Q: What does r2SCAN give for GaSrAtO6 (space group P-31c, trigonal)?
A: The average Bader charge of Sr is 1.72 e, the average Bader charge of Ga is 2.01 e, the average Bader charge of At is 3.31 e and the average Bader charge of O is -1.17 e.

Q: What does r2SCAN+rVV10 give for La2O (space group P4/mmm, tetragonal)?
A: The volume per atom is 23 Å^3/atom.

Q: What does r2SCAN+rVV10 with HSE06 band edges give for the point defect V(Ga) in Ga3Cu3Te4Se2 (space group C2, monoclinic) (Wyckoff 4c, x = 0.21, y = 0.99, z = 0.47) (remark: further charges may be stable)?
A: The (2−/3−) thermodynamic transition level above the valence band edge is 0.51 eV and the (2−/3−) thermodynamic transition level below the conduction band edge is 0.80 eV.

Q: What does r2SCAN give for Pb2HgSeTe2 (space group Imm2)?
A: The unit-cell parameter a is 4.485 Å, the unit cell dimension b is 6.245 Å, the unit-cell parameter c is 13.26 Å, the density ρ is 8.488 g/cm3 and the mean nearest-neighbour distance is 3.072 Å.

Q: What does r2SCAN give for Mg2V2O7 (space group C2/c)?
A: The G is 35 GPa and the modulus of elasticity in tension is 88 GPa.

Q: What does r2SCAN give for BaCaGa2 (space group Pnma)?
A: The density of states at the Fermi energy is 0.37 per eV per atom.

Q: What does r2SCAN+rVV10 shifted to the HSE06 gap give for CrSbSe3 (space group P21/m)?
A: The RI (long-wavelength limit) is 3.86, the ε_∞ is 14.9, the refractive index n (λ = 589 nm) is 3.94, the static electronic birefringence is 0.630, the Δn at 589 nm is 0.465 and the lowest photon energy with direct absorption coefficient α_dir ≥ 1 μm⁻¹ is 0.70 eV.

Q: What does r2SCAN give for Au4B (space group R-3m, rhombohedral) (-0.8% biaxial strain parallel to (0001)) (remark: doubtful)?
A: The unit-cell parameter c is 15.51 Å.

Q: What does r2SCAN+rVV10 give for InNiRh2B (space group P4/mmm, tetragonal)?
A: The enthalpy of formation is -0.4 eV atom⁻¹.

Q: What does r2SCAN give for CrCe6Si2S14 (space group P1, triclinic)?
A: The enthalpy of formation is -1.9 eV atom⁻¹.

Q: What does SCAN give for orthorhombic CuTe?
A: The volume per atom is 23 Å^3/atom.
As measured, CuTe (Pmmn) has a volume of 22.45 Å³/atom (diffraction).

Task: estimate the r2SCAN result for Ba4SrNb3O12 (space group Im-3m).
Answer: density ρ 6.13 g/cm3

Task: estimate the HSE06 with spin–orbit coupling result for p-type transport in Bi3O2S3 (space group I4/mmm, tetragonal).
Answer: thermoelectric power at room temperature and a carrier density of 1e+18 cm⁻³ 542 uV/K, thermoelectric power at room temperature and a carrier density of 1e+19 cm⁻³ 355 uV/K, thermoelectric power at room temperature and a carrier density of 1e+20 cm⁻³ 181 uV/K and thermoelectric power at room temperature and a carrier density of 1e+21 cm⁻³ 79 uV/K

Task: estimate the r2SCAN+rVV10 result for Sc4AsTe3 (space group Cmmm, orthorhombic).
Answer: density ρ 5.51 g/cm3, energy relative to the most stable decomposition products 49 meV per atom, cohesive energy 4.85 eV atom⁻¹ and D(E_F) 0.53 per eV per atom

Task: estimate the r2SCAN+rVV10 result for P-3m1 BaMg2As2(0001) on C2/m MnPS3(001).
Answer: interfacial work of separation 0.29 J m⁻², smallest cross-interface atomic separation 2.88 Å and interface dipole Δ 0.03 eV

Task: estimate the r2SCAN result for MnTiSi2 (space group Immm, orthorhombic).
Answer: number of 3d electrons per titanium atom in filled states 3.0, DOS-weighted average of E − E_F over occupied Ti 3d states -2.20 eV, number of 3d electrons per manganese atom in filled states 6.1, DOS-weighted average of E − E_F over occupied Mn 3d states -2.20 eV, number of 3p electrons per silicon atom in filled states 2.9 and DOS-weighted average of E − E_F over occupied Si 3p states -4.12 eV

Task: estimate the r2SCAN result for Ni9PrSi2 (space group I4_1/amd, tetragonal).
Answer: density ρ 8.22 g/cm3, energy relative to the most stable decomposition products -32 meV per atom and D(E_F) 0.58 per eV per atom

Task: estimate the HSE06 result for Cd2BeS3 (space group Cmc2_1, orthorhombic).
Answer: calculated E_g 3.1 eV

Task: estimate the r2SCAN+rVV10 result for Ga2TeSeS (space group Cc, monoclinic).
Answer: magnitude of C_Q(S) 18.8 MHz and highest nuclear quadrupole resonance frequency of sulfur 9.40 MHz

Task: estimate the r2SCAN result for ZrHfCS (space group P-3m1, trigonal).
Answer: real part of the relative permittivity at 633 nm -1.4 and imaginary part of the dielectric constant at a wavelength of 633 nm 11

Task: estimate the r2SCAN+rVV10 result for melt-quenched amorphous Ta-Zr-Bi-Ga-O (cation ratio Ta:Zr:Bi:Ga = 43:27:24:6) (remark: a learned potential made the glass).
Answer: density ρ 7.283 g/cm3, modulus of elasticity in tension 87.384 GPa, average cation CN 5.868, average bond distance 2.095 Å and energy of formation from the elements -2.824 eV atom⁻¹

Q: What does r2SCAN give for In3GaP4 (space group I-42m) (temperature: 300)?
A: The κ_L along c at room temperature (r2SCAN-BTE) is 40.55 W/m·K.

Q: What does r2SCAN give for a (010)-oriented surface of NiYGe2 (space group Cmcm, orthorhombic) (outermost layer Ge, subsurface Y)?
A: The out-of-plane displacement of outer germanium atoms (positive away from the slab centre) is -0.09 Å.

Q: What does HSE06 give for a (0001)-oriented surface of Cr2Al4O9 (space group P-3c1, trigonal) (outermost layer Al, subsurface 3 O, from the bulk band edges)?
A: The VBM depth below vacuum is 6.9 eV.

Q: What does SG4 give for Sn4Si4CGe7 (space group Cm, monoclinic)?
A: The enthalpy of formation is 0.2 eV atom⁻¹.

Task: estimate the r2SCAN+U+rVV10 result for Fe2TeO3Cl2 (space group P2_1/m, monoclinic).
Answer: electron effective mass at 3° from the a axis 1.4 mₑ, effective mass of electrons along the crystallographic b axis 2.5 mₑ and electron m* at 3° relative to the a–b plane normal 2.7 mₑ

Q: What does r2SCAN+rVV10 shifted to the HSE06 gap give for KIn4Br5 (space group I4/m)?
A: The calculated E_onset − E_g is 0.01 eV, the lowest photon energy with direct absorption coefficient α_dir ≥ 10 μm⁻¹ is 2.84 eV, the direct contribution to the absorption coefficient at 589 nm is 0.00 per μm and the ideal PCE at 0.5 μm absorber thickness (direct transitions only) is 18.0 %.

Task: estimate the HSE06 with spin–orbit coupling result for p-type transport in RhBiS (space group P2_13, cubic).
Answer: thermoelectric power at 900 K and a carrier density of 1e+18 cm⁻³ 261 uV/K, thermoelectric power at 900 K and a carrier density of 1e+19 cm⁻³ 420 uV/K, thermoelectric power at 900 K and a carrier density of 1e+20 cm⁻³ 282 uV/K and thermoelectric power at 900 K and a carrier density of 1e+21 cm⁻³ 112 uV/K

Task: estimate the r2SCAN result for Zr2FeS4 (space group Cm, monoclinic).
Answer: vibrational free energy at 50 K 42 meV per atom, vibrational free energy at 100 K 40 meV per atom, vibrational free energy at 200 K 26 meV per atom, vibrational free energy at 600 K -109 meV per atom and vibrational free energy at 1000 K -315 meV per atom

Q: What does r2SCAN+rVV10 give for P63/mmc Ti2GaN(0001) on Fm-3m Na2O(111) (remark: this method failed a lab check: work of separation)?
A: The interfacial work of separation is 0.506 J m⁻².

Task: estimate the HSE06 result for a V(Sc)-Zr(Sc) pair in cubic Sc2O3.
Answer: binding energy of the complex for Zr(Sc)^1+ + V(Sc)^3- -> (Zr(Sc)–V(Sc))^2- (positive means attraction) 0.99 eV

Q: What does r2SCAN give for CsCl-type CuTi?
A: The absorption cross section per unit volume of a small sphere in water from 400 to 700 nm is 19 μm²/μm³ and the absorption cross section per unit volume of a small sphere in water from 700 to 1350 nm is 8.5 μm²/μm³.